MgAuSn (P63mc) by GGA-PBEsol → frequency of the lowest Γ-point optical mode (negative values denote imaginary frequencies) 43.67 cm⁻¹, phonon-limited basal-plane resistivity at room temperature 12.08 μΩ-cm, phonon-limited resistivity along the c axis at room temperature 16.68 μΩ-cm, e-ph coupling constant 0.432, electronic mean free path at room temperature 10.27 nm
TlAlF4 (C2/c) by DFT-LDA → D<sub>calc</sub> 6.66 g/cc [expt.: TlAlF4 (phase not stated): density = 6.1 g/cm³]
AlBP<sub>2</sub> (P3m1), -1% biaxial strain in the (11-20) plane by PET-OMat-S (machine-learned potential) → cell volume per atom 15.9 A^3/atom
Ti (P6/mmm) by PET-OMAD-S (machine-learned potential) → cell volume per atom 16.5 A^3/atom [expt.: Ti (P63/mmc): volume = 17.66 Å³/atom (diffraction)]